Calculated properties

compound, space group, method, result, experiment
tetragonal Cu₅C₂S, "I4/mmm, no. 139", r2SCAN, calculated band gap 0.00 eV, -
tetragonal Li₃PaO₄, "I4/mmm, no. 139", r2SCAN, formation energy -2.90 eV/atom, -
tetragonal HfNiCuSi₂, "I-4m2, no. 119", r2SCAN, absorption of a small sphere in water (400 to 700 nm) 13 μm²/μm³; absorption of a small sphere in water (700 to 1350 nm) 6.9 μm²/μm³, -
monoclinic Ba₂CaNbS₆, "C2/m, no. 12", r2SCAN, lattice constant a 12.36 Å; lattice constant b 6.840 Å; lattice constant c 7.474 Å; density 3.851 g/cm³; mean distance to the nearest neighbour 2.611 Å; β of the conventional cell 125.0 °, -
alpha-UO3, P-3m1, HSE06, calculated least direct gap 3.26 eV, UO3 (P21): band gap 2.17 eV (experimental value quoted from Idriss)
tetragonal HfO₂ (100)/monoclinic SrBiO₃ (10-1) heterostructure, -, r2SCAN+rVV10 with HSE06 band edges, valence offset (film less substrate) -2.01 eV; conduction offset (film less substrate) 3.21 eV, -
monoclinic PdSe₂Cl₆, "C2/c, no. 15", HSE06, calculated band gap 2.59 eV, -
tetragonal ZnGeAs₂ (101) on top of hexagonal BeO (10-10), -, r2SCAN+rVV10, work of separation 0.45 J/m²; shortest distance across 2.04 Å; interface dipole 0.46 eV, -